At the r²SCAN+rVV10 level, Ba₄SbAsI₂ (No. 10) shows an abs(CQ) for As of 22.7 MHz and a highest zero-field quadrupole resonance frequency of the As nuclei of 11.6 MHz.

According to r2SCAN meta-GGA, Ba₁₃In₂ (No. 2) has an electric field gradient (EFG) Vzz at indium nuclei of 5.70 ×10²¹ V/m², an asymmetry parameter of the electric field gradient at In of 0.26, an abs(CQ) for In of 106 MHz and a highest zero-field quadrupole resonance frequency of the In nuclei of 17.6 MHz.

At the a hybrid's calculation of manganese's light (HSE06 ΔSCF on r²SCAN+U's structure, scaled to measurement) level, CdAl₂Br₈ (No. 7) shows an emission energy Eem of Mn²⁺ of 2.08 eV.

At the r2SCAN meta-GGA level, Zr2ON2 (P1) shows an energy above the ground-state hull of 0.0 meV per atom, a cohesive energy of 7.16 eV per atom and a theoretical density of 5.76 g/cm3.

At the r²SCAN with HSE06 band edges level, Li replacing Sr (LiSr) in Sr₂TiO(PO₄)₂ (No. 9) (under growth conditions most conducive to the defect, on the 4a site at (0, 0.38, 0.5)) (remark: further charges may be stable) shows a defect formation energy E^f for a mid-gap Fermi level of 1.14 eV.

According to r2SCAN meta-GGA, La₆MgGe₂S₁₄ (No. 143) has an energy above the ground-state hull of 0.0 meV per atom, a cohesive energy of 5.19 eV per atom and a theoretical density of 4.40 g/cm3.

According to RPA, C14 NbFe₂ (with r2SCAN cell and atomic positions) has an E_f of -0.11 eV per atom. In experiments on it, the formation enthalpy is -61.4 kJ/mol (C14).

According to r2SCAN meta-GGA, Ca₂Au₆Sb (No. 164) has a nearest-neighbour Au–Sb distance of 2.77 Å and a nearest-neighbour Ca–Au distance of 3.17 Å.

According to r²SCAN+rVV10 shifted to the HSE06 gap, CdIn₆Br₈ (No. 148) has a photon energy at which the direct absorption coefficient reaches 1 μm⁻¹ of 2.90 eV, a calculated absorption onset relative to the band gap of 0.10 eV, a photon energy at which the direct absorption coefficient reaches 10 μm⁻¹ of 3.29 eV, an α_dir(589 nm) of 0.00 per μm and an ideal solar cell efficiency for a 0.5 μm thick absorber with direct absorption only of 5.6 %.

At the r2SCAN meta-GGA level, Ca₈Cu₃In₄N₅ (No. 71) shows a plasma frequency ωp of 2.66 eV, a Fermi-surface rms average of vF of 6.70 ×10⁵ m/s, a product of electrical resistivity ρ and carrier mean free path λ of 57.0 ×10⁻¹⁶ Ω m², a min. plasma freq. of 0.77 eV, a max. plasma freq. of 4.46 eV and a resistivity–mean free path product along the best axis of 23.4 ×10⁻¹⁶ Ω m².

According to DFT (PBEsol), cubic BN (uniaxially strained by +2.4% along [001]) has a lowest optical-branch frequency at the BZ center (negative for an imaginary mode) of 1019 cm-1.

At the r2SCAN meta-GGA level, Sc6MgRu5 (Immm) shows a mean atoms-in-molecules (AIM) charge on Sc of 1.43 e, a mean atoms-in-molecules (AIM) charge on Mg of 1.33 e and a mean atoms-in-molecules (AIM) charge on Ru of -1.99 e.

At the r2SCAN meta-GGA level, Pb₂TmSbO₆ (No. 148) shows an average longitudinal optical (LO) phonon energy of 46 meV.

At the r²SCAN+rVV10 level, non-crystalline aluminum lanthanum magnesium oxynitride (Al$_{0.6}$La$_{0.33}$Mg$_{0.07}$O$_{1.047}$N$_{0.278}$) (remark: a learned potential made the glass; this method failed its lab check; its conductivities tend to be low) shows a vibrational thermal conductivity at 600 K in the Allen–Feldman model of 1.05 W m⁻¹ K⁻¹.

At the r²SCAN+rVV10 level, ZrO₂(111) (baddeleyite type) covered by Ir(001) (remark: this method failed a lab check: a work of adhesion's change between two substrates) shows a work of separation of 1.63 J/m^2, a min(W_sep, 2γ_metal) of 1.63 J/m^2 and a wetting angle θ of 123 deg.

According to r2SCAN meta-GGA, EuAsO2Br (P21/m) has a magnetic moment at the Eu site of 6.72 Bohr magnetons.

At the r²SCAN+rVV10 level, Si-terminated A15-structured Mo₃Si(110) covered by Sn(100) shows a work of separation of 1.50 J/m^2, a wetting angle θ of 0 deg and a film–substrate separation of 1.96 Å.

At the r²SCAN shifted to the HSE06 gap level, NaBiPd₂F₈ (No. 97) shows a static refractive index n(0) of 1.73, an electronic part of the relative permittivity (εel) of 3.01, a refractive index at a wavelength of 589 nm of 1.77, a long-wavelength birefringence of 0.074, a Δn at 589 nm of 0.087 and a constringence of 27.

According to r2SCAN meta-GGA, LaAm4N5 (I4/m) has a magnitude of the spin contribution to the americium magnetic moment in the presence of SOC of 5.25 Bohr magnetons, a magnitude of the spin contribution to the nitrogen magnetic moment in the presence of SOC of 0.28 Bohr magnetons and a net spin magnetisation including spin-orbit coupling of 23.34 μB per formula unit.

According to r2SCAN meta-GGA, Nb3MnGa2C2 (P3m1) has a spectral reflectance R(λ) at 450 nm of 49 %, a spectral reflectance R(λ) at 550 nm of 49 %, a spectral reflectance R(λ) at 633 nm of 50 % and a spectral reflectance R(λ) at 650 nm of 50 %.

According to r²SCAN + spin-orbit coupling, LaY2Ni9 (R-3m) has a μ₀M_spin of 0.11 T.

At the r²SCAN with HSE06 band edges level, Ni replacing Zn (NiZn) in Zn₃BeSe₄ (No. 215) shows a trap level Et − Ev (0/+) of 0.15 eV, a trap depth Ec − Et (0/+) of 2.84 eV, a trap level Et − Ev (−/0) of 1.88 eV and a trap depth Ec − Et (−/0) of 1.11 eV.

According to r²SCAN with HSE06's shift, amorphous Al₂₂.₄Si₁₇.₆O₄₂.₆N₁₇.₄ (remark: a learned potential made the glass) has a calculated Eg (Tauc) of 5.31 eV and a refractive index (633 nm) of 1.748.

According to r2SCAN meta-GGA, the (110) facet of cubic perovskite SrCrO₃ (a half-occupied layer of O termination above SrCrO) has a surface energy γ of 1.21 J/m^2.